Compound	Space group	Case	Method	Result	experimental value
SrSnN2	I-42d	-	HSE	calculated energy gap 2.18 eV	-
BeAl2S4	Pc	-	HSE	calculated minimum direct band gap 4.67 eV	-
B2 ScRu	Pm-3m	+1% biaxial strain in the (001) plane, other dimensions held	GGA-PBEsol	density of states within about 0.2 eV of the Fermi energy 0.926 states/eV per atom; average band velocity magnitude at EF 5.193 10⁵ m/s; direction-averaged Drude plasma frequency 7.373 eV; ħω_p,ab 7.346 eV; unscreened plasma frequency along c 7.427 eV; directionally averaged resistivity–mean free path product 6.409 10⁻¹⁶ Ω m²	-
B2 NiGa	-	-	GGA-PBEsol	elastic stiffness coefficient c44 94.94 GPa; direction-averaged Drude plasma frequency 7.289 eV; directionally averaged resistivity–mean free path product 7.001 10⁻¹⁶ Ω m²; Poisson's ratio (Voigt–Reuss–Hill average) 0.375	-
L12 ZrIr3	-	-	GGA-PBE	elastic stiffness coefficient c44 201.4 GPa; Poisson's ratio (Voigt–Reuss–Hill average) 0.261; longitudinal acoustic velocity (polycrystalline average) 5.183 km/s; vt (polycrystal) 2.946 km/s; Debye temperature derived from elastic moduli 389.9 K	-
UGa2	P6/mmm	-	GGA-PBE	D_calc 10.05 g/cm3; ΔE vs. competing phases 151 meV per atom; E_coh per atom 3.93 eV per atom; total density of states (TDOS) at EF 1.47 per eV per atom	density 10.3 g/cm³ (AlB2 type, 298 K, X-ray density, X-ray diffraction)
europium(II) phosphate	R-3m	-	GGA-PBEsol	PBEsol band gap excluding f states (at the Hubbard-I valence) 5.3 eV	-
GeSiC2	R3m	+1% biaxial strain in the (0001) plane	GFN1-xTB (tight binding)	calculated smallest direct gap 1.976 eV	-
PdVF6	P2/m	-	r²SCAN+U	E_f -2.34 eV per atom	-
antifluorite potassium oxide	-	-	r²SCAN with independent particles and HSE06's gap	independent-particle electronic dielectric constant 2.87; Abbe number (νd) 16.2; spread in the absorption edge across light polarizations 0.00 eV; photovoltaic efficiency limit for an absorber thickness of 500 nm 0.5 %; abs. coeff. (589 nm) 0.00 per μm	-
Na3Fe2S4	Cmmm	-	GGA-PBEsol	total magnetic moment per atom 0.00 Bohr magnetons per atom	-
demicheleite-(Br) (bismuth sulfobromide)	Pnma	-	optB86b-vdW	E_f -0.59 eV per atom	formation enthalpy -168 kJ/mol (at 298 K, from decomposition pressures)
Cs2HfW(CN)6	Fm-3m	-	r²SCAN	atomic volume 19.7 Å3/atom	-
WTaCSi	P3m1	-	GGA-PBEsol	lowest zone-center optical phonon frequency (negative if imaginary) 134.5 cm⁻¹	-
beta-lithium phosphate	-	-	r²SCAN	atomic volume 9.6 Å3/atom	volume 9.72 Å³/atom (diffraction)
K2P3	Fmmm	-	GW (G0W0@r²SCAN)	calculated energy gap 1.94 eV	-
CuPS	Pnma	-	HSE	calculated minimum direct band gap 0.73 eV	-
FeRuP	Pnma	-	r²SCAN	maximum atomic magnetic moment μ_max 1.72 μB; Js 0.00 T; magnitude of the spin polarization at the Fermi level 0.0 %; energy gain of the FM state over the most stable alternative spin configuration -40 meV per magnetic atom	-
lutetium tungstate	R32	-	HSE	calculated energy gap 5.62 eV	-
wurtzite-kesterite Ag2ZnSiS4	-	-	r²SCAN	atomic volume 20.8 Å3/atom	-
In3Ga3Se5Te	Cm	two-dimensional (2D) nanosheet, 1 layer thick	PBE+D3(BJ)	cleavage energy Ecl 0.31 J/m^2	-
W3S4Se2	Cm	-	r²SCAN+D3(BJ)	atomic volume 18.8 Å3/atom	-
Cs2AgTeCl	P-6m2	-	HSE	calculated energy gap 1.71 eV	-
(SF3)(SOF2)(SO3F)	P1	-	r²SCAN	total magnetic moment per atom 0.00 Bohr magnetons per atom	-
alpha-aluminum fluoride	-	-	GGA-PBEsol	G_VRH 62.50 GPa; polycrystalline Young's modulus (Hill) 123.9 GPa; elastic stiffness coefficient c11 110.2 GPa; elastic stiffness coefficient c12 -41.32 GPa; elastic stiffness coefficient c13 28.84 GPa; elastic stiffness coefficient c33 169.1 GPa	-
Tl4BaSnTe4	P2/m	-	r²SCAN+rVV10	D_calc 7.37 g/cm3; ΔE vs. competing phases 35 meV per atom; E_coh per atom 3.17 eV per atom	-
boron nitride	P-6m2	under biaxial strain of -1.5% in the (0001) plane	rev-vdW-DF2	E_strain 14.22 meV per atom; mean biaxial stress (tension positive) -17.48 GPa	-
Rb2PtS2	Immm	-	HSEsol	total magnetic moment per atom 0.00 Bohr magnetons per atom	-
Hf4WN4	P4/nmm	spin-unpolarized	r²SCAN	atomic volume 12.1 Å3/atom	-
LiZr2N3	Cmcm	-	r²SCAN	atomic volume 13.8 Å3/atom	-
LiRuPdGe	Pnma	-	r²SCAN	D_calc 9.19 g/cm3; E_coh per atom 4.40 eV per atom; total density of states (TDOS) at EF 0.335 per eV per atom	-
SrAl4	I4/mmm	constrained to the SrGa4 lattice	GGA-PBEsol	lowest zone-center optical phonon frequency (negative if imaginary) 27.92 cm⁻¹	-